Simulation summary

Hf5ZrN4 (C2/m)
functional: r2SCAN+rVV10
formation enthalpy: -1.60 eV per atom

antifluorite lithium sulphide
functional: PET-OMat (a learned potential that was trained on PBE), at its own relaxed structure and not DFT's
formation enthalpy: -1.35 eV per atom
measured: formation enthalpy -440 kJ/mol (298 K, thermochemical tables)

Ga₄Zn₅Cu (R3̄m)
functional: HSE06
remark: doubtful: it includes the strain energy of another functional's geometry
formation enthalpy: 0.06 eV per atom

CaCsAs (P4/nmm)
functional: BEEF-vdW
formation enthalpy: -0.88 eV per atom